We ran r²SCAN+rVV10 on Mg4As2Te in R-3m, rhombohedral and found that its D_calc is 3.96 g/cm³ and its atomisation energy per atom is 3.10 eV per atom.

When Rh2LaB2 in Fddd, orthorhombic is calculated with r²SCAN, the D_calc is 8.06 g/cm³, the atomisation energy per atom is 6.20 eV per atom and the N(E_F) is 0.38 per eV per atom.

When Zn3O4H2 in P-3m1, trigonal is calculated with HSE06, the calculated E_gap is 0.43 eV.

When FeCrO3 in R3c is calculated with r²SCAN, the net magnetization is 0.00 μB per atom.

We ran PET-MAD-S 1.6+D3(BJ) (machine-learned potential) on an ultrathin sheet of CuI (two layers, parallel, I over Cu) and found that its bilayer binding energy is 0.294 J m-2.

We ran r²SCAN+U+rVV10 on MgMnCl4 in P2/c and found that its D_calc is 2.72 g/cm³ and its energy relative to the most stable decomposition products is 1 meV atom⁻¹.

We ran PBE+D3(BJ) on rhombohedral MoS2 and found that its E_form is -1.02 eV per atom. Measurements on MoS2 (molybdenite, C7, P63/mmc) find a formation enthalpy of -276.1 kJ/mol (298.15 K).

We ran r²SCAN+U on Co2MgSrO6 in C2/c, monoclinic and found that its D_calc is 4.26 g/cm³.

When ordered In0.25Ga0.25Al0.5P in Cm, monoclinic is calculated with HSE06@PBE, the calculated E_gap is 2.26 eV.

When PdCrO4 in Cmcm is calculated with r²SCAN, the D_calc is 4.76 g/cm³ and the atomisation energy per atom is 4.47 eV per atom.

We ran r²SCAN+D3(BJ) on an ultrathin sheet of ordered InSe0.5S0.5 in P3m1, trigonal (1 layer) (remark: doubtful) and found that its CBM depth below vacuum is 4.44 eV.

We ran PET-MAD-S 1.6 (machine-learned potential) on Heusler GaPd2Li in Fm-3m, cubic and found that its V/N is 13.6 Å³/atom.

When zinc-blende GaAs in F-43m (at 4 GPa) is calculated with GW (G0W0 from PBEsol), the calculated E_gap is 1.67 eV. Measurements on GaAs (zincblende, F-43m) at ambient pressure find a band gap of 1.42 eV (300 K, spectroscopic ellipsometry).

We ran PET-OMat-S+D3(BJ) (machine-learned potential) on ordered In0.5Ga0.5S0.25Se0.75 in Cm, monoclinic and found that its V/N is 26.1 Å³/atom.

When L21 AlPd2Hf is calculated with LDA, the DOS near E_F (about ±0.2 eV) is 0.582 states/eV per atom and the average band velocity magnitude at E_F is 4.795 10⁵ m/s.

When Ga2Li in I4/mmm, tetragonal is calculated with r²SCAN, the V/N is 17.6 Å³/atom.